First-principles data

hexagonal WC(101̄0) on a M-LiTa₃O₈(110) substrate was studied in r²SCAN+rVV10 (remark: this method failed a lab check: work of separation), where its W_sep equals 0.62 J m-2.
Within r2SCAN, BiGaTeO₆ (P312) is found to have a ⟨q_Bader⟩(Bi) of 2.13 e, a ⟨q_Bader⟩(Ga) of 2.02 e, a ⟨q_Bader⟩(Te) of 3.42 e and a ⟨q_Bader⟩(O) of -1.26 e.
Within r²SCAN+rVV10, Ca₂SnSe₃ (Immm) is found to have an electron band mass of 0.17 m_0.
Within r2SCAN, A15 trivanadium silicide is found to have a one-dimensional r.m.s. amplitude of vibration of vanadium atoms at 298 K of 0.071 Å and a one-dimensional r.m.s. amplitude of vibration of silicon atoms at 298 K of 0.070 Å.
LiFeSe₄O₁₀ (Pnc2) was studied in r²SCAN+U, where its pressure coefficient of the band gap dE_g/dP equals 20.4 meV/GPa, its theoretical hydrostatic deformation potential of the gap (dE_g/dlnV) equals -1.14 eV, its theoretical change in the smallest direct energy gap per unit volumetric strain equals -1.15 eV, its relative change in magnetic moment per unit volumetric strain, (dM/M)/(dV/V) equals 0.00 and its B equals 55.9 GPa.
312 MAX phase Ti₃GeC₂ was studied in optB88-vdW, where its lattice parameter a equals 3.099 Å and its lattice constant c equals 17.817 Å. Experiment gives it a = 3.09, c = 17.764 Å (powder X-ray diffraction).
C₁₁H₈O₃ (C2/c) was studied in r²SCAN+rVV10, where its DOS effective mass md* of the conduction band equals 3.3 m_0, its effective DOS Nc (T = 300 K) equals 1.5e+20 cm⁻³, its energy separation to the next conduction band equals 0.59 eV, its hole effective mass equals 9.2 m_0, its hole DOS effective mass equals 12 m_0 and its Nv at 300 K equals 9.8e+20 cm⁻³.
Within r²SCAN+rVV10 with HSE06 band edges, a film of orthorhombic RuAs₂(010) on monoclinic ScAl₃N₄(010) [wurtzite (11-20)] is found to have a valence band step from ScAl₃N₄ to RuAs₂ of 1.53 eV and a conduction band step from ScAl₃N₄ to RuAs₂ of -2.51 eV.